First-principles data

[r2SCAN] PdAu2Sb4 (C2/m): formation energy from the elements = -0.14 eV per atom
[r2SCAN+rVV10] amorphous In₂O₃/Al₂O₃-doped ZnO (19.9 mol% In₂O₃ and 4.3 mol% Al₂O₃) (remark: a learned potential made the glass): mass density = 5.957 g cm⁻³, elastic modulus (E) = 99.569 GPa, ⟨CN_cation⟩ = 4.621, average bond length d_avg = 2.039 Å, formation energy relative to the pure elements = -1.746 eV per atom
[MS1] Ni-Pt compound NiPt (Pmma), at 6 gigapascals: density of states N(E) averaged over approximately E_F ± 0.2 eV = 0.636 states/eV per atom, mean Fermi velocity ⟨v_F⟩ = 4.022 10⁵ m/s, spin polarisation near the Fermi level = -34.70 %, max. atomic spin moment m_s = 1.114 μB; vs experimental value: Ni0.5Pt0.5 (alloy, Fm-3m) at ambient pressure: ordered moment = 0.28 μB (for Ni, magnetic diffuse neutron scattering)
[GFN1-xTB (tight binding)] 4H-germanium (P6₃/mmc), biaxial ε_∥ = +3.6%, (112̄0) plane: average volume per atom = 25.6 Å³/atom; vs experimental value: unstrained Ge (Fd-3m): volume = 22.63 Å³/atom (298 K, diffraction)
[r2SCAN+U] potassium lead cerium bromide KPb₂CeBr₈ (P2/m): ⟨V_Bader⟩(K) = 21.8 Å3, ⟨V_Bader⟩(Pb) = 26.4 Å3, ⟨V_Bader⟩(Ce) = 21.3 Å3, ⟨V_Bader⟩(Br) = 43.5 Å3
[r2SCAN+rVV10] C₁₄H₁₂N₂O₈ (P1̄): electric field gradient V_zz at N = -2.42 ×10²¹ V/m², EFG asymmetry parameter η at the N site = 0.60, magnitude of the N quadrupole coupling constant = 1.19 MHz, highest nuclear quadrupole resonance frequency of nitrogen = 1.08 MHz
[r2SCAN] Cu-Au-Al compound Cu₄Au₃Al (P4/mmm): average volume per atom = 14.1 Å³/atom
[r2SCAN+U] NaBaUCl6 (P-31c): U spin moment magnitude (with SOC) = 2.62 μB, total spin moment (SOC included) = 2.90 μB per formula unit
[r2SCAN] Ti-Ni-Ru-Pt compound TiNiRuPt (Pmmm): ⟨V_Bader⟩(Ti) = 8.7 Å3, ⟨V_Bader⟩(Ni) = 11.3 Å3, ⟨V_Bader⟩(Ru) = 15.7 Å3, ⟨V_Bader⟩(Pt) = 18.2 Å3
[r2SCAN] Sc2TaMn5B2 (P4/mbm): average Bader charge of Sc = 1.49 e, average Bader charge of Ta = 0.17 e, average Bader charge of Mn = -0.17 e, average Bader charge of B = -1.15 e
[r2SCAN] europium zinc arsenide Eu₂Zn₂As₃ (C2/m): elastic stiffness constant C11 = 111 GPa, elastic stiffness constant C12 = 24.3 GPa, elastic stiffness constant C13 = 34.2 GPa, elastic stiffness constant C22 = 116 GPa, elastic stiffness constant C23 = 48.1 GPa, elastic stiffness constant C33 = 89.9 GPa
[r2SCAN] lanthanum zinc telluride La₅Zn₂Te (I4/mcm) (remark: metallic, and in good metals electrons carry most of the heat): B/G = 2.15, longitudinal sound velocity v_L = 3.17 km/s, shear wave velocity = 1.70 km/s, v_m = 1.90 km/s, characteristic Debye temperature Θ = 180 K, minimal lattice thermal conductivity (k_min) = 0.37 W/m-K
[r2SCAN with spin–orbit coupling] indium nitrate (Cc), electrons (remark: The electrons are so heavy that they may hop rather than move in bands, which the calculation assumes): thermoelectric power at 600 K and a carrier density of 1e+18 cm⁻³ = -782 uV/K, thermoelectric power at 600 K and a carrier density of 1e+19 cm⁻³ = -583 uV/K, thermoelectric power at 600 K and a carrier density of 1e+20 cm⁻³ = -384 uV/K, thermoelectric power at 600 K and a carrier density of 1e+21 cm⁻³ = -182 uV/K
[r2SCAN] ReCaO₄Cl (C2/m): E_above_hull = 11 meV atom⁻¹, crystal binding energy relative to isolated atoms = 5.46 eV per atom, ρ = 3.71 g cm⁻³, SOC-corrected formation energy = -2.265 eV per atom
[HSE06] amorphous ZnSnO3, interstitial O (remark: this method failed its lab check; a learned potential made the glass): site-to-site standard deviation of the ε(+1/0) transition level relative to the valence band maximum = 0.14 eV, site-to-site standard deviation of the ε(0/-1) transition level relative to the valence band maximum = 0.21 eV, site-to-site standard deviation of the ε(-1/-2) transition level relative to the valence band maximum = 0.16 eV, site-to-site standard deviation of the ε(0/-2) transition level relative to the valence band maximum = 0.15 eV
[r2SCAN+rVV10 with dielectric-dependent hybrid r2SCAN band edges] CdS (100) (F4̄3m) deposited on CdSe (100) (F4̄3m), lattice match 4: valence band lineup (CdS measured from CdSe) = -0.57 eV
[r2SCAN+U] CrSiO₃ (C2/c): CBM effective mass = 2.60 m₀
[r2SCAN] V-Pt compound V₂Pt (Fmmm): average Bader charge of V = 0.55 e, average Bader charge of Pt = -1.10 e
[HSE06 with spin–orbit coupling] CaAu2SnSe4 (I222), electrons: maximum PF/τ at room temperature with a Seebeck coefficient of at least 100 μV/K in magnitude = 3.3 ×10¹⁰ W/(m K² s), maximum PF/τ at 600 K with a Seebeck coefficient of at least 100 μV/K in magnitude = 12 ×10¹⁰ W/(m K² s)
[r2SCAN] chalcopyrite magnesium silicon arsenide: E_above_hull = 0.0 meV atom⁻¹, crystal binding energy relative to isolated atoms = 3.45 eV per atom, ρ = 3.59 g cm⁻³
[r2SCAN+rVV10] F-43m CdS(100) on Fd-3m ZnGa2O4(100), fit 2: ideal work of separation (W_sep) = 2.01 J/m^2, minimum distance across the interface d_min = 2.26 Å, interface dipole barrier = 0.325 eV
[HSE06] amorphous HfSiO4, Bi on Hf's site (remark: this method missed its lab check; a learned potential made the glass): std. dev. over sites, vertical level vs. VBM, +1 → 0 = 1.57 eV, std. dev. over sites, vertical level vs. VBM, 0 → -1 = 0.47 eV, std. dev. over sites, vertical level vs. VBM, -1 → 0 = 0.05 eV, std. dev. over sites, vertical level vs. VBM, -2 → -1 = 0.44 eV
[r2SCAN+rVV10] TiC (100) (Fm3̄m)/Nd₂O₂Te (103) (I4/mmm): minimum distance across the interface d_min = 1.99 Å, interface dipole barrier = 0.58 eV
[r2SCAN] ZrNb3Ga2C2 (P3m1): Ga 4p PDOS per atom integrated over occupied states = 2.1, centre of gravity of the occupied Ga 4p states with respect to the Fermi energy = -2.76 eV, C 2p PDOS per atom integrated over occupied states = 3.1, centre of gravity of the occupied C 2p states with respect to the Fermi energy = -4.40 eV
[r2SCAN+rVV10] CsTlGeS3 (P-1): Cs 5p PDOS per atom integrated over occupied states = 6.0, occupied Cs 5p band centre relative to the VBM = -7.70 eV, Tl 6s PDOS per atom integrated over occupied states = 1.9, occupied Tl 6s band centre relative to the VBM = -3.83 eV, Tl 6p PDOS per atom integrated over occupied states = 0.9, Ge 4s PDOS per atom integrated over occupied states = 1.2
[r2SCAN] BaCu2GaSn (P4/nmm): interband imaginary permittivity ε″ at 3 eV = 8.2, interband imaginary permittivity ε″ at 5 eV = 5.4
[r2SCAN] lanthanum rhodium silicide La₂RhSi₂ (C2/m): interband imaginary permittivity ε″ at 0.5 eV = 47, interband imaginary permittivity ε″ at 0.75 eV = 34, interband imaginary permittivity ε″ at 1 eV = 25, interband imaginary permittivity ε″ at 1.25 eV = 21, interband imaginary permittivity ε″ at 1.5 eV = 21, interband imaginary permittivity ε″ at 2 eV = 16
[r2SCAN] barium iridium oxide Ba₇Ir₆O₁₉ (C2/m), (201) slab, BaO-terminated, with Ir beneath: direction-averaged surface stress (tensile positive) = 0.3 N/m
[r2SCAN] Pb₄Cd₃S₃Se₄ (R3m) (remark: doubtful: it includes the strain energy of another functional's geometry): formation energy from the elements = -0.65 eV per atom
[r2SCAN] W₂BeCN₂ (R3m): magnetic moment = 0.00 μB/atom
[r2SCAN] LuSc(BO3)2 (R-3): m_e* (DOS) = 4.3 m₀, effective density of states at the conduction band edge at room temperature = 2.2e+20 cm^-3, splitting between the lowest and second-lowest conduction bands = 0.28 eV, valence-band hole effective mass = 1.8 m₀, m_dh* = 4.3 m₀, N_V (300 K) = 2.2e+20 cm^-3
[HSE06] LiAuF4 (I4/mcm): calculated direct band gap = 4.201 eV